When Mg2Ag3Sn in P2/m is calculated with DFT-r2SCAN, the Drude plasma frequency is 5.11 eV, the root-mean-square Fermi velocity is 9.24 ×10⁵ m/s, the figure of merit ρ0λ is 18.8 ×10⁻¹⁶ Ω m², the minimum plasma frequency is 4.56 eV, the maximum plasma frequency is 5.63 eV and the ρλ along the most favorable axis is 16.0 ×10⁻¹⁶ Ω m².

When Al(IO3)3 in P63 (absolute temperature 600 K) is calculated with DFT-r2SCAN, the intragrain lattice thermal conductivity along a for a grain size of 100 nm is 1.2 W/m·K, the intragrain lattice thermal conductivity along b for a grain size of 100 nm is 1.2 W/m·K and the intragranular κ_lat along the c axis (grain size 100 nm) is 1.1 W/m·K.

We ran r2SCAN shifted to the HSE06 gap on ordered Na0.375Li0.625Br in R-3m and found that its absorption threshold for vertical transitions at α = 1 μm⁻¹ is 5.81 eV, its calculated excess of the optical onset over the energy gap is 0.01 eV, its absorption threshold for vertical transitions at α = 10 μm⁻¹ is 6.48 eV, its optical absorption coefficient for vertical transitions at a wavelength of 589 nm is 0.00 per μm and its photovoltaic efficiency limit of a 0.5 μm film from direct optical transitions is 0.0 %.

We ran DFT-r2SCAN on ScMg2Pt3 in P4/mmm and found that its bulk modulus B0 is 139 GPa.

When Sc2Te2Se in Cc (+3% shear strain between [010] and [001]) is calculated with DFT-r2SCAN, the lowest q = 0 optical phonon frequency ν_opt (minus sign if imaginary) is 59.92 cm⁻¹.

We ran DFT-PBEsol on Tl3AsS3 in R3m ((0001) biaxial strain, ε∥ = +1.6%, ε⊥ = 0) and found that its energy relative to the unstrained structure is 1.863 meV per atom and its mean biaxial stress (tension positive) is 0.744 GPa.

We ran DFT-PBEsol on ZnGa2S4 in Fd-3m and found that its calculated density is 4.31 g cm⁻³ and its energy relative to competing phases is 79 meV per atom. In experiments on ZnGa2S4 (defect chalcopyrite, I-4), the density is 3.8 g/cm³ (structure uncertain).

We ran DFT-r2SCAN on Ti2PtCuGa2 in P-6m2 and found that its volume scaling exponent of the magnetic moment is 0.55 and its bulk modulus under hydrostatic loading is 149 GPa.

When Ba3Ag3In8 in C2/m is calculated with DFT-r2SCAN, the electronic density of states at the Fermi level N(EF) is 0.49 per eV per atom.

We ran DFT-PBEsol on BaRh in P63/mmc and found that its density of states N(E) averaged over approximately EF ± 0.2 eV is 0.629 states/eV per atom, its mean Fermi velocity ⟨vF⟩ is 5.240 10⁵ m/s, its Hill-averaged shear modulus GH is 16.35 GPa, its polycrystalline Young's modulus (Hill) is 44.46 GPa, its elastic stiffness constant C11 is 67.03 GPa and its elastic stiffness constant C12 is 35.41 GPa.

When AgCo3Pd2Se8 in R3m is calculated with DFT-r2SCAN, the Ag-site Vzz is -4.89 ×10²¹ V/m², the Ag-site field-gradient asymmetry parameter is 0.00, the Co-site Vzz is -1.46 ×10²¹ V/m², the Co-site field-gradient asymmetry parameter is 0.61, the Co quadrupolar coupling magnitude is 14.8 MHz and the max. NQR freq. (Co) is 3.05 MHz.

When BaSrAu3Pb4As in Pmm2 is calculated with DFT (LDA), the formation energy from the elements is -0.43 eV atom⁻¹.

When Mn2Si in P63/mmc is calculated with DFT-r2SCAN, the average Bader charge of Mn is 0.29 e and the average Bader charge of Si is -0.59 e.

We ran DFT-HSE06 on calcite LuBO3 in R-3c and found that its calculated energy gap is 6.91 eV.

We ran DFT (LDA) on VSnS2Se2 in P-3m1 ((0001) biaxial strain, ε = +2%) and found that its density of states N(E) averaged over approximately EF ± 0.2 eV is 0.430 states/eV per atom, its near-EF spin polarization is 74.22 % and its maximum atom-resolved spin moment is 1.181 μ_B.

We ran r2SCAN with HSE06 band edges on an oxygen interstitial (O_i) in Ca2Zr3O8 in C2/m (under the most favorable growth conditions for the defect) and found that its ΔHf (EF = E_VBM + Eg/2) is 2.04 eV.

When VTe in Cmcm is calculated with DFT (LDA), the maximum atom-resolved spin moment is 2.355 μ_B.

We ran r2SCAN + SOC on positive charge carriers (holes) in CdSeO4 in Pmn21 and found that its thermoelectric power (TEP) at 300 K with doping of 1e+18 per cubic centimetre is 784 μV/K, its thermoelectric power (TEP) at 300 K with doping of 1e+19 per cubic centimetre is 586 μV/K, its thermoelectric power (TEP) at 300 K with doping of 1e+20 per cubic centimetre is 390 μV/K and its thermoelectric power (TEP) at 300 K with doping of 1e+21 per cubic centimetre is 210 μV/K.

When the (010) ordered Cd0.8Hg0.2Se0.2Te0.8 surface in Cm (slab thickness = 6.8 Å) is calculated with DFT-r2SCAN, the E_vac − E_CBM is 3.83 eV.

When Mg14NiCoO16 in Pmmm is calculated with r2SCAN+U, the mean vibrational wavenumber of the Mg sublattice is 349 cm⁻¹, the mean vibrational wavenumber of the Ni sublattice is 233 cm⁻¹, the mean vibrational wavenumber of the Co sublattice is 227 cm⁻¹ and the mean vibrational wavenumber of the O sublattice is 446 cm⁻¹.

When BaPd4Ga6 in P-6m2 is calculated with DFT-r2SCAN (remark: metallic, and in good metals electrons carry most of the heat), the Pugh's ratio B/G is 2.80, the longitudinal sound velocity vL is 4.26 km/s, the shear sound velocity is 2.09 km/s, the vm is 2.35 km/s, the Debye temperature θD is 268 K and the minimum lattice thermal conductivity κ_min is 0.69 W/m·K.

When cubic RbCl(100)/orthorhombic SrH2(100) is calculated with r2SCAN+rVV10 with HSE06 band edges, the VBO (RbCl − SrH2) is -2.76 eV and the CBO (RbCl − SrH2) is -0.679 eV.

We ran DFT-HSE06 on Na3MnH6 in R-3 and found that its calculated energy gap is 2.51 eV.

When LaAlWO6 in P312 is calculated with r2SCAN shifted to the HSE06 gap, the refractive index in the long-wavelength limit is 2.03, the high-frequency dielectric constant ε∞ is 4.14, the RI at 589 nm is 2.08, the birefringence Δn at long wavelengths is 0.010, the optical birefringence at 589 nm is 0.008 and the Abbe number is 29.

We ran DFT-r2SCAN on MnPd6Au2 in P-1 and found that its occupation n_3d per Mn atom is 5.4, its manganese 3d band centre (filled states only, Fermi level at zero) is -2.93 eV, its occupation n_4d per Pd atom is 9.4, its palladium 4d band centre (filled states only, Fermi level at zero) is -2.24 eV, its occupation n_5d per Au atom is 9.7 and its gold 5d band centre (filled states only, Fermi level at zero) is -4.14 eV.

When Zr5AgGe3 in P63/mcm is calculated with DFT-r2SCAN, the lightness in the CIE L*a*b* color space is 77, the a* value is -2, the CIELAB b* is 7 and the C* (CIELAB color) is 7.

We ran r2SCAN+rVV10 on YInSe3 in P3m1 and found that its exfoliation energy is 23.5 meV/Å^2, its exfoliation energy E_exf is 70 meV per atom, its exfoliation energy from a more stable stacking is 23.9 meV/Å^2, its electrostatic potential step across the monolayer is 2.00 eV and its overall nucleus-to-nucleus thickness of the 2D sheet is 6.77 Å.

When alpha-Li2IrO3 in C2/m is calculated with DFT (LDA), the unit cell dimension a is 4.909 Å, the unit-cell edge length b is 8.826 Å, the lattice parameter c is 5.014 Å and the crystallographic angle β is 108.82 °. In experiments on it, a = 5.175, b = 8.936, c = 5.119 Å (single crystal, 295 K, single-crystal X-ray diffraction, on the paper's own axes).

We ran evGW0@r2SCAN on ordered Sc0.25Ga0.25Al0.5N in Pm (Pm-type order, 46% pairs of dissimilar atoms) and found that its calculated energy gap is 4.76 eV.

We ran PBEsol+DMFT on a neutral vacancy on the vanadium sublattice (v_V) (next to 6 S) in ordered WVS2.5Se1.5 in P3m1 (36-atom simulation cell) and found that its largest long-lived d-shell local moment in the paramagnetic state is 0.533 μ_B and its highest instantaneous on-site magnetic moment of the d electrons is 1.849 μ_B.

When GdMnGe in P4/nmm is calculated with DFT-r2SCAN, the magnetic moment is 2.63 μB per atom.

When V2AlC MAX phase is calculated with MS2, the magnetic moment is 0.00 μB per atom.